Calculated properties

Ca2LaCu2GaO7 in Ima2; r²SCAN; magnetic moment per atom: 0.00 μB/atom
MgMnFe2N in P4/mmm; DFT-LDA; magnetic moment per atom: 0.76 μB/atom
ordered MnSe0.5Te0.5 in Cm; r²SCAN; magnetic moment per atom: 0.00 μB/atom
BaLa4O6 in Cmcm; r²SCAN; magnetic moment per atom: 0.00 μB/atom
MnPd2Au in P4/mmm; r²SCAN; magnetic moment per atom: 1.14 μB/atom
Bi24CuSb7Te48 in Cm; r²SCAN+rVV10; magnetic moment per atom: 0.00 μB/atom
KMoBr6 in R-3m; MS0; magnetic moment per atom: 0.12 μB/atom
FeSc2GaO6 in Ibca; r²SCAN+U; magnetic moment per atom: 0.00 μB/atom
Ti2VMo2 in R-3m; r²SCAN; magnetic moment per atom: 0.12 μB/atom
Sc2Co5CuB2 in P4/mbm; r²SCAN; magnetic moment per atom: 0.00 μB/atom
Mg4Al2Te7 in P2_1; r²SCAN; magnetic moment per atom: 0.00 μB/atom
Ta3TeBr7 in P3m1; vdW-DF3-opt2; magnetic moment per atom: 0.00 μB/atom
Mo4ReS9Te in Cm, -0.8% equibiaxial strain in (001); r²SCAN+D3(BJ); magnetic moment per atom: 0.04 μB/atom
Y2PdMn3Al4 in P-4m2; r²SCAN; magnetic moment per atom: 1.13 μB/atom
ordered Cs0.5Rb0.5CoCl3 in C2/c; r²SCAN+U+rVV10; magnetic moment per atom: 0.00 μB/atom
Li7NpSe6 in R3; r²SCAN; magnetic moment per atom: 0.00 μB/atom
Tl3Pu2O7 in Cmmm; r²SCAN+rVV10; magnetic moment per atom: 0.00 μB/atom
Na2U2O5F2 in I4/mmm; r²SCAN+U; magnetic moment per atom: 0.00 μB/atom
MgGeBi2 in I-42d; r²SCAN+rVV10; magnetic moment per atom: 0.00 μB/atom
ordered Ta2Ga0.5Al0.5C in P-6m2; r²SCAN; magnetic moment per atom: 0.00 μB/atom
ordered In0.875Al0.125Sb in F-43m; HSE; magnetic moment per atom: 0.00 μB/atom
Hf6CN3 in Pm; r²SCAN; magnetic moment per atom: 0.00 μB/atom
Re4Fe2PtPd3 in P4mm, in the Re4Fe2PtNi3 lattice; HSE; magnetic moment per atom: 0.45 μB/atom
HfCrFeAl in F-43m; r²SCAN; magnetic moment per atom: 0.75 μB/atom
YCo9Si4 in I4/mcm; r²SCAN; magnetic moment per atom: 0.72 μB/atom [experimental value: net moment = 0.114 μB/atom (roughly, at 2 K, from an Arrott plot of magnetisation, on a polycrystal)]
EuMgZnAl in F-43m, P = 1.5 GPa; r²SCAN; magnetic moment per atom: 1.74 μB/atom
MnBiSe2Br in Pnma; GGA-PBEsol (remark: not the ground state); magnetic moment per atom: 1.00 μB/atom
TlMnAsI6 in P312; r²SCAN+U+rVV10; magnetic moment per atom: 0.00 μB/atom
Ba2Ru2O7 in Ima2; r²SCAN; magnetic moment per atom: 0.00 μB/atom
NaCrTiS4 in Cm, at 5 GPa; r²SCAN; magnetic moment per atom: 0.43 μB/atom
GdSiO3(OH) in P2_1/c; r²SCAN; magnetic moment per atom: 0.00 μB/atom
La2Cu(SeO3)4 in P21/c; r²SCAN; magnetic moment per atom: 0.00 μB/atom